* (NH4)4P2O7 (C2/c): r2SCAN+rVV10 distance to the next valence band 0.00 eV
* Sn<sub>4</sub>SO<sub>7</sub> (R3, rhombohedral), +1.5% [0001]/[1-100] shear strain: r2SCANh computed smallest direct gap 1.677 eV
* hcp platinum: SCAN+rVV10 (remark: doubtful) mean Fermi velocity 4.653 10⁵ m/s
* AgBi3S6 (P-1), -1.6% uniaxial strain along [010]: PET-OMat-S (machine-learned potential) lowest optical phonon at the zone centre (negative if imaginary) 32.63 cm⁻¹
* Hf4W (I4/m): rev-vdW-DF2 density of states within about 0.2 eV of the Fermi level 1.235 states/eV per atom
* C<sub>6</sub>H<sub>4</sub>BrNO (P2<sub>1</sub>, monoclinic), under 2 GPa pressure: optPBE-vdW volume 10.7 Å³/atom; vs lab value: C6H4BrNO (P21) at ambient pressure: volume 11.84 Å³/atom (100 K, diffraction)
* Y<sub>2</sub>CeLaN<sub>4</sub> (P2/m, monoclinic): r2SCAN meta-GGA electrons per atom (filled shells, Ce 4f) 1.0, band centre from the Fermi level (filled shells, Ce 4f) -0.92 eV, electrons per atom (filled shells, Y 4d) 1.4, band centre from the Fermi level (filled shells, Y 4d) -2.65 eV, electrons per atom (filled shells, N 2p) 4.0, band centre from the Fermi level (filled shells, N 2p) -2.58 eV
* CaIn4Ga2 (P4/nbm): r2SCAN meta-GGA reflectance (450 nm) 72 %, reflectance (550 nm) 67 %, reflectance (633 nm) 66 %, reflectance (650 nm) 66 %
* ScLiGe<sub>2</sub>O<sub>6</sub> (P2<sub>1</sub>/c, monoclinic): r2SCAN meta-GGA density 4.14 g/cm³, energy above competing phases 1 meV/atom, cohesive energy 5.48 eV/atom
* Pu<sub>3</sub>LiNa<sub>4</sub>O<sub>12</sub> (Im-3m, cubic): r2SCAN meta-GGA mean electron mass 1.70 m_e
* MoLi<sub>3</sub>O<sub>3</sub>F<sub>3</sub> (R3, rhombohedral), under 3 GPa pressure: r2SCAN meta-GGA lowest optical phonon at the zone centre (negative if imaginary) 175.2 cm⁻¹, mean electronic relative permittivity 2.908, long-wavelength refractive index (mean over directions) 1.705, birefringence (extraordinary less ordinary index) -0.140
* ordered Mo<sub>1.5</sub>W<sub>0.5</sub>N (Pmm2, orthorhombic), under uniaxial strain of +2% in the [001] direction, other dimensions fixed: r2SCAN meta-GGA lowest optical phonon at the zone centre (negative if imaginary) 122.5 cm⁻¹
* Sr<sub>3</sub>SeO<sub>6</sub> (P2<sub>1</sub>/c, monoclinic): r2SCAN meta-GGA volume 13.8 Å³/atom
* CrIn<sub>2</sub>CaF<sub>6</sub> (Pmmn, orthorhombic): r2SCAN+U quadrupole coupling size (In) 195 MHz, highest NQR line (In) 32.4 MHz, field gradient Vzz (Cr) -2.07 ×10²¹ V/m², field gradient's asymmetry (Cr) 0.38, quadrupole coupling size (Cr) 7.49 MHz, highest NQR line (Cr) 3.84 MHz
* Ag5PdF8 (I-4): r2SCAN meta-GGA Curie temperature 22 K, mean field temperature 28 K, Curie Weiss temperature 28 K, magnon bandwidth 22 meV, spin wave stiffness 83 meV Å², exchange stiffness 0.18 pJ/m
* Mg<sub>3</sub>SrSiN<sub>4</sub> (I4<sub>1</sub>/a, tetragonal), nitrogen vacancy, 16f site, fractional coordinates 0.05, 0.08, 0.2: DD-RSH-CAM (remark: further charges may be stable) transition level above valence band (0/-1) 4.39 eV, transition level below conduction band (0/-1) 0.02 eV
* chalcopyrite lithium aluminum ditelluride(110) surface: r2SCAN+rVV10 surface ionization energy 5.95 eV
* TaAg<sub>3</sub>S<sub>4</sub> (P-43m, cubic), native silver interstitial: r2SCAN+rVV10 with HSE06 band edges (remark: further charges may be stable) transition level above valence band (+1/0) 1.83 eV, transition level below conduction band (+1/0) 0.95 eV
* Li<sub>8</sub>P<sub>2</sub>S (Immm, orthorhombic): r2SCAN meta-GGA electron mass (along c) 0.36 m_e, electron mass (along a) 0.41 m_e, electron mass (along b) 0.88 m_e
* Zr<sub>3</sub>YN<sub>4</sub> (R-3m, rhombohedral): r2SCAN meta-GGA shear modulus 153 GPa, Young's modulus 379 GPa
* Ni2Cu (P-3m1): r2SCAN meta-GGA field gradient Vzz (Ni) -1.58 ×10²¹ V/m², field gradient's asymmetry (Ni) 0.00, quadrupole coupling size (Ni) 6.19 MHz, highest NQR line (Ni) 3.10 MHz, field gradient Vzz (Cu) -0.42 ×10²¹ V/m², field gradient's asymmetry (Cu) 0.00
* BiCa<sub>3</sub>N (P6<sub>3</sub>/mmc, hexagonal): r2SCAN+rVV10 gap slope with pressure 45.6 meV/GPa, computed gap slope with log volume -1.89 eV, computed least direct gap slope with log volume -1.89 eV, hydrostatic bulk modulus 41.5 GPa
* HfZrO<sub>4</sub> (102) [P2<sub>1</sub>] [ferroelectric hafnia (210)]/RbHoSe<sub>2</sub> (10-14) [R-3m]: r2SCAN+rVV10 work of separation 1.09 J/m², shortest distance across 2.17 Å, interface dipole 0.227 eV
* ordered Zr<sub>0.75</sub>Ti<sub>0.25</sub>Al<sub>2</sub> (R3m, rhombohedral): r2SCAN meta-GGA (remark: metallic, and in good metals electrons carry most of the heat) bulk over shear modulus 1.17, longitudinal sound speed 7.75 km/s, transverse sound speed 4.89 km/s, mean sound speed 5.39 km/s, Debye temperature 621 K, minimum lattice thermal conductivity 1.5 W/(m K)
* ordered Mg<sub>0.5</sub>Hg<sub>0.25</sub>Zn<sub>0.25</sub>Se (I-42m, tetragonal), p-type carriers: HSE06 + spin-orbit coupling highest power factor over relaxation time (300 K) 8.1 ×10¹⁰ W/(m K² s), highest power factor over relaxation time (600 K) 27 ×10¹⁰ W/(m K² s), highest power factor over relaxation time (900 K) 48 ×10¹⁰ W/(m K² s)
* Sn<sub>2</sub>FeHf<sub>6</sub> (P-62m, hexagonal): r2SCAN + spin-orbit coupling spin magnetisation 0.06 T
* In3Ga5P7As (Cm), neutral In vacancy (site 2 of 3), 32-atom cell, from the pure elements: r2SCAN+SOC (remark: doubtful: it includes the strain energy of another functional's geometry) defect formation energy 4.27 eV
* SnNiCeH (Pnma, orthorhombic): r2SCAN meta-GGA interband ε2 (0.5 eV) 31, interband ε2 (0.75 eV) 24, interband ε2 (1 eV) 26, interband ε2 (1.25 eV) 27, interband ε2 (1.5 eV) 25, interband ε2 (2 eV) 16
* Sr6CoRu2O12 (C2/m): r2SCAN+U and PBEsol+U electronic permittivity 6.88, ionic permittivity 14.0, refractive index 2.62, birefringence 0.402, reflectance below the gap 0.201, electronic polarisability 45.8 Å³ per formula unit
* MgTi4AlN2 (P-6m2): r2SCAN meta-GGA interband ε2 (0.5 eV) 57, interband ε2 (0.75 eV) 49, interband ε2 (1 eV) 41, interband ε2 (1.25 eV) 25, interband ε2 (1.5 eV) 19, interband ε2 (2 eV) 18
* CdS (110) [F-43m]/CuGaS<sub>2</sub> (110) [I-42d]: r2SCAN+rVV10 work of separation 0.519 J/m², shortest distance across 2.36 Å, interface dipole -0.213 eV
* RuFeSi<sub>4</sub> (Cmce, orthorhombic): r2SCAN meta-GGA net moment 0.00 μB/atom